Computed values

compound, space group, system, functional, remark, result, lab value
tetragonal WPd5Ag2, "I4/mmm, #139", -, r2SCAN, -, interband ε2 (0.5 eV) 61; interband ε2 (0.75 eV) 25; interband ε2 (1 eV) 38; interband ε2 (1.25 eV) 44; interband ε2 (1.5 eV) 43; interband ε2 (2 eV) 36, -
hexagonal InTa7O19, "P-6c2, #188", -, r²SCAN+rVV10, -, formation energy -3.00 eV/atom, -
LaMnSi3, I4mm, -, HSE12s, without LO-TO splitting, highest zone-center phonon frequency 425 cm-1, -
TiN(001) on a C(001) (diamond type) substrate, -, -, r²SCAN+rVV10, this method failed its lab check, work of separation 2.30 J/m²; work of adhesion (at most twice the metal's surface energy) 2.30 J/m²; contact angle 73 degrees, -
wurtzite BeO, P63mc, -, PBEsol, without LO-TO splitting, highest zone-center phonon frequency 872 cm-1, "highest zone-centre phonon = 1097 cm⁻¹ (bromellite, Raman)"
TiO2, R-3, -, HSE06+D3, -, formation energy -3.10 eV/atom, "TiO2 (P42/mnm): formation enthalpy = -943.9 kJ/mol, or -3.261 eV/atom (298 K, CODATA review of thermochemical data)"
α-Al2O3, R-3c, Y on Al's site, PBE0, at or just beyond a band edge in HSE06, transition level above valence band (0/-1) 8.76 eV; transition level below conduction band (0/-1) 0.10 eV, -
monoclinic Hg2(HF2)F4, "C2/m, #12", -, r2SCAN, -, field gradient Vzz (H) 0.82 ×10²¹ V/m²; field gradient's asymmetry (H) 0.14; quadrupole coupling size (H) 0.057 MHz; highest NQR line (H) 0.044 MHz, -